| formula | symmetry | case | experimental value | functional | remark | result |
|---|---|---|---|---|---|---|
| shandite Ni3Sn2S2 | - | +1.2% uniaxial strain along [0001] | unstrained Ni3Sn2S2 (R-3m): volume 16.19 Å³/atom (diffraction) | r²SCAN | - | V/N 16 Å³ per atom |
| Pb1 Se2 Sn1 | R-3m, #166 | - | - | GGA-PBEsol | - | lowest q = 0 optical phonon frequency ν_opt (minus sign if imaginary) 44.42 cm-1 |
| Cr1 O9 S1 U1 | P-1, #2 | - | - | r2SCAN+rVV10 | - | V/N 14 Å³ per atom |
| HgPdCl6 | R-3 | - | - | r2SCAN+rVV10 | - | D_calc 4.75 g cm⁻³; energy relative to competing phases -9 meV per atom; E_coh 2.28 eV atom⁻¹ |
| CaMgF4 | P4/mmm | - | - | GGA-PBE | - | D_calc 3.190 g cm⁻³; average nearest-neighbor distance 2.247 Å; mean nearest-neighbour (NN) distance of calcium for a coordination number of 8 2.334 Å; mean nearest-neighbour (NN) distance of magnesium for a coordination number of 8 2.230 Å |
| Cr1 Mn2 Na1 O6 | C2/c, #15 | - | - | PBE+U | - | D_calc 3.63 g cm⁻³ |
| Al1 Ir2 Y1 | R-3m, #166 | - | - | GGA-PBEsol | - | D_calc 12.20 g cm⁻³; N(EF) 0.48 per eV per atom |
| Si: silicon with 1 As and 1 Sb added, and 3 Si removed, in charge state −1, structure 8d05f1 | - | - | - | r²SCAN | - | E − E_initial -1.06 eV |
| zinc-blende ZnSe | - | at 3 GPa | ZnSe (F-43m) at ambient pressure: shear modulus 29.1 GPa, Young's modulus 67 GPa (polycrystal, standard CVD), Poisson's ratio 0.28 (polycrystal, CVD); ZnSe (cubic, F-43m) at ambient pressure: C12 48.8 GPa (293 K); ZnSe (zinc blende, F-43m) at ambient pressure: C44 39.2 GPa; ZnSe (zincblende, F-43m) at ambient pressure: C11 90 GPa (298 K) | PET-OMAD-S (machine-learned potential) | - | Voigt–Reuss–Hill shear modulus 27.74 GPa; VRH Young's modulus 74.15 GPa; elastic constant C11 97.50 GPa; elastic constant C12 64.50 GPa; elastic constant C44 39.29 GPa; isotropic Poisson ratio (VRH) 0.336 |
| LiSbS2 | Fd-3m | - | - | r²SCAN | - | D_calc 3.91 g cm⁻³; E_coh 3.23 eV atom⁻¹ |
| Eu1 La2 S4 | I-42d, #122 | - | - | r²SCAN | - | D_calc 5.52 g cm⁻³; energy relative to competing phases -15 meV per atom; E_coh 5.64 eV atom⁻¹ |
| 3C-SiC, doped with 10^17 cm⁻³ Al, grown at 1600 °C with anion share 1 | - | - | - | HSE06 defect energies in mass action | - | log10 p (cm^-3) 16.96; log10 of the compensating charge concentration in cm⁻³ 12.74; log₁₀ solid solubility (cm⁻³) 19.51; chemical-potential supersaturation -1.25 eV |
| K1 O8 Ti4 | I4/m, #87 | - | - | r²SCAN | the magnetic order is undecided | maximum local magnetic moment 0.18 μ_B; μ_0M_s 0.08 T; magnitude of the spin polarization at the Fermi level 100 %; energy advantage of parallel spin alignment over the best alternative arrangement 4 meV per magnetic atom |
| Np1 O3 Ra1 | Imma, #74 | - | - | GGA-PBE | - | maximum local magnetic moment 2.59 μ_B; μ_0M_s 0.40 T; magnitude of the spin polarization at the Fermi level 100 %; energy advantage of parallel spin alignment over the best alternative arrangement 28 meV per magnetic atom |
| rock-salt potassium bromide | - | - | band gap 7.5 eV (NaCl structure, approximate value) | HSE06@PBE | - | computed band-gap energy 5.6 eV |
| IrVO4 | P21 | - | - | r2SCAN+rVV10 | - | D_calc 8.55 g cm⁻³; energy relative to competing phases 34 meV per atom; E_coh 5.79 eV atom⁻¹ |
| NaCl-type scandium monosulfide | - | at 8 GPa | - | GGA-PBEsol | - | mean free path of electrons at 300 K 4.504 nm |
| cristobalite-like boron phosphate | - | - | a = 4.33 Å (powder, X-ray diffraction), density 2.76 g/cm³ (high-cristobalite type, flotation) | r²SCAN | - | a-axis length 4.355 Å; c 6.661 Å; D_calc 2.781 g cm⁻³; average nearest-neighbor distance 1.474 Å; shortest bond length from O to its first coordination sphere 1.464 Å |
| ZnMnO2 | R-3m | - | - | r²SCAN | - | D_calc 6.16 g cm⁻³; energy relative to competing phases 78 meV per atom; E_coh 4.29 eV atom⁻¹ |
| alpha-cristobalite silica | P4_12_12, #92 | - | shear modulus 39.1 GPa (α-cristobalite, 298 K, Voigt-Reuss-Hill average), Young's modulus 65.2 GPa (Hill average of Brillouin-scattering elastic constants), C11 59.4 GPa (Brillouin scattering), C12 3.8 GPa (single crystal, Brillouin scattering), C13 -4.4 GPa (single crystal, Brillouin scattering), C33 42.4 GPa (single crystal, Brillouin scattering) | rigid-ion Morse (force field) | - | Voigt–Reuss–Hill shear modulus 39.02 GPa; VRH Young's modulus 66.79 GPa; elastic constant C11 61.54 GPa; elastic constant C12 8.67 GPa; elastic constant C13 -4.76 GPa; elastic constant C33 40.92 GPa |
| Au2 Cu1 In1 | P-6m2, #187 | - | - | r²SCAN | - | electronic density of states near the Fermi level (within about 0.2 eV) 0.268 states/eV per atom; unscreened plasma energy averaged over polarisation directions 6.797 eV; basal-plane Drude plasma energy ħω_p 6.595 eV; Drude plasma energy ħω_p along the c axis 7.185 eV; product of resistivity and electron mean free path, averaged over directions 12.21 10⁻¹⁶ Ω m²; ρλ figure of merit for basal-plane transport 12.14 10⁻¹⁶ Ω m² |
| MoSSe | P63mc | sheet, 4 layers | - | PBE+D3(BJ) | - | cleavage energy Ecl 0.7 J m-2 |
| wurtzite beryllium telluride | - | - | - | LDA (VWN) | doubtful | electron effective mass m* 0.36 m₀ |
| WMoSeTe3 | P21/m | sheet, 1 layer | - | r2SCAN+rVV10 | - | cleavage energy Ecl 0.3 J m-2 |